DFT results

ordered Hf0.25Ti0.75H2 (space group I4/mmm) by PET-OMAD-S (machine-learned potential) (remark: doubtful: it relaxed to a cell whose proportions differ from the given one's by over 8%) → mean coefficient of linear thermal expansion at room temperature 5.990 ×10⁻⁶ K⁻¹, macroscopic Grüneisen parameter at room temperature 1.273, Cp(300 K) 28.101 J/(mol K), 298.15 K entropy 31.62 J/(mol K)
cubic BaF2 (space group Fm-3m) by PET-OMAD-S (machine-learned potential) → lowest ω_opt(Γ) (< 0 if imaginary) 174.5 cm-1, mean coefficient of linear thermal expansion at room temperature 20.83 ×10⁻⁶ K⁻¹, macroscopic Grüneisen parameter at room temperature 1.921, Cp(300 K) 72.60 J/(mol K), 298.15 K entropy 98.97 J/(mol K); vs experiment: Grüneisen parameter 1.797 (fluorite, 298 K), heat capacity 71.2 J/(mol K) (298 K), standard entropy 92.6 J/(mol K) (fluorite, 298 K)
Au5Ba (space group P6/mmm) by PBEsol, quasi-harmonic to first order, at constant pressure, with the electrons' part, if any → PBEsol specific heat at constant pressure at room temperature 154.2 J/(mol K)
KMgInSb2 (space group I-4m2), element: K by PBEsol, harmonic → ratio of upper to lower edge frequency of the lowest phonon band gap (PBEsol, 1 if no gap) 1.3, E_ZPE from PBEsol phonons 20.8 meV per atom, vibrational contribution to the entropy at T = 298 K from DFT-PBEsol 228.0 J/(mol K), normalized first moment of the K partial phonon DOS (PBEsol) 72 cm-1, average force constant of the K atoms from DFT-PBEsol 12 N/m
Ba3Cu2Li4S6 (space group I4/mmm), element: Cu by PBEsol, harmonic → ratio of upper to lower edge frequency of the lowest phonon band gap (PBEsol, 1 if no gap) 1.03, E_ZPE from PBEsol phonons 39.2 meV per atom, vibrational contribution to the entropy at T = 298 K from DFT-PBEsol 466 J/(mol K), PBEsol harmonic phonon heat capacity CV at 298 K 336 J/(mol K), normalized first moment of the Cu partial phonon DOS (PBEsol) 102 cm-1, single-axis r.m.s. vibration amplitude of copper at 298 K calculated with the PBEsol functional 0.128 Å
LiNbO3-type LiO3Ta by PET-OMAD-S (machine-learned potential) → lowest ω_opt(Γ) (< 0 if imaginary) 140.8 cm-1, mean coefficient of linear thermal expansion at room temperature 10.93 ×10⁻⁶ K⁻¹, macroscopic Grüneisen parameter at room temperature 1.343, Cp(300 K) 96.65 J/(mol K), 298.15 K entropy 92.30 J/(mol K); vs experiment: linear thermal expansion coefficient 16.2 10⁻⁶/K (single crystal, along a, 298 K, linear term of quadratic fit about 25 C), heat capacity 99 J/(mol K), standard entropy 90 J/(mol K) (hexagonal, 298 K)
B3Ta (space group C2/m) by PET-MAD, harmonic (on a structure that the potential relaxed and DFT didn't) → edge ratio ν_high/ν_low of the lowest-lying vibrational band gap predicted by an ML potential (1 for a gapless spectrum) 1.47, vibrational zero-point energy calculated with a machine learning force field 93.8 meV per atom, vibrational entropy at 298 K from a machine-learning potential 55.2 J/(mol K), harmonic vibrational heat capacity at T = 298 K using a machine-learning force field (MLFF) 61.6 J/(mol K)
CuGeSc (space group P-62m) by PBEsol, harmonic → ratio of upper to lower edge frequency of the lowest phonon band gap (PBEsol, 1 if no gap) 1, E_ZPE from PBEsol phonons 33.8 meV per atom, vibrational contribution to the entropy at T = 298 K from DFT-PBEsol 92.1 J/(mol K), PBEsol harmonic phonon heat capacity CV at 298 K 69.9 J/(mol K)
Mo2N (space group P63/mmc) by r2SCAN, harmonic, at constant volume → lattice specific heat at 298 K in the harmonic approximation (r2SCAN) 61.2 J/(mol K); vs experiment: Mo2N (Fe4N type, Pm-3m): heat capacity 60.3 J/(mol K)
GdO8P2Y (space group I-4m2) by r2SCAN, quasi-harmonic to first order, at constant pressure, with the electrons' part, if any → r2SCAN isobaric heat capacity at room temperature 200 J/(mol K)
BaCu2Se2 (space group I4/mmm) by PET-OMAD-S (machine-learned potential) → 298.15 K entropy 222.45 J/(mol K)
SnSiO4 (space group I41/a) by PET-OMAD-S (machine-learned potential) → lowest ω_opt(Γ) (< 0 if imaginary) 153.9 cm-1, mean coefficient of linear thermal expansion at room temperature 6.727 ×10⁻⁶ K⁻¹, macroscopic Grüneisen parameter at room temperature 1.293, Cp(300 K) 102.78 J/(mol K), 298.15 K entropy 88.68 J/(mol K)
NaCl-type BrNa by PET-OMAD-S (machine-learned potential) → mean coefficient of linear thermal expansion at room temperature 40.62 ×10⁻⁶ K⁻¹, macroscopic Grüneisen parameter at room temperature 1.655, Cp(300 K) 51.54 J/(mol K), 298.15 K entropy 86.70 J/(mol K); vs experiment: linear thermal expansion coefficient 43 10⁻⁶/K (NaCl type), Grüneisen parameter 1.65 (NaCl structure, from thermal data), heat capacity 51.4 J/(mol K) (298.15 K, evaluated compilation), standard entropy 83.7 J/(mol K) (B1, 298 K)
HfTe (space group P-6m2), element: Te by PBEsol, harmonic → ratio of upper to lower edge frequency of the lowest phonon band gap (PBEsol, 1 if no gap) 1, E_ZPE from PBEsol phonons 25.1 meV per atom, vibrational contribution to the entropy at T = 298 K from DFT-PBEsol 75.4 J/(mol K), normalized first moment of the Te partial phonon DOS (PBEsol) 149 cm-1, average force constant of the Te atoms from DFT-PBEsol 180 N/m, single-axis r.m.s. vibration amplitude of tellurium at 0 K calculated with the PBEsol functional 0.0318 Å
LiNi2P2 (space group I4/mmm) by PBEsol, harmonic → ratio of upper to lower edge frequency of the lowest phonon band gap (PBEsol, 1 if no gap) 1.26, E_ZPE from PBEsol phonons 46.9 meV per atom, vibrational contribution to the entropy at T = 298 K from DFT-PBEsol 121.0 J/(mol K), PBEsol harmonic phonon heat capacity CV at 298 K 109.0 J/(mol K)
ordered Ga0.25Al0.75Sb (space group P-4m2) by DFT-PBEsol → lowest ω_opt(Γ) (< 0 if imaginary) 52.88 cm-1, mean coefficient of linear thermal expansion at room temperature 4.636 ×10⁻⁶ K⁻¹, macroscopic Grüneisen parameter at room temperature 0.564, Cp(300 K) 46.18 J/(mol K), 298.15 K entropy 69.28 J/(mol K)